Calculated properties

Formula	Space group	System	Method	Remark	Average volume per atom [A^3/atom]	experimental value
kesterite SnBeCu$_{2}$Se$_{4}$	-	-	HSE06 hybrid DFT	-	21.7	-
SrAg2Au10	Fmmm	-	r2SCAN meta-GGA	-	19.3	-
Ga$_{4}$In$_{3}$SbAs$_{6}$	Cm, monoclinic	-	HSEsol	-	25.2	-
Ba2CuWO6	C2/m	-	r2SCAN+U	-	14.0	Ba2CuWO6 (I4/m): volume 13.37 Å³/atom (diffraction)
K2HgUCl6	R3	-	r2SCAN+U	-	37.6	-
cobalt platinum oxide CoPt$_{3}$O$_{6}$	Cmmm, orthorhombic	at 2 GPa	r2SCAN+rVV10	not the ground state	10.9	-
Hg$_{9}$As$_{4}$O$_{16}$	R3c, rhombohedral	-	r2SCAN meta-GGA	-	15.3	-
HfPbTl2Te4	C2/c	-	r2SCAN+rVV10	-	33.2	-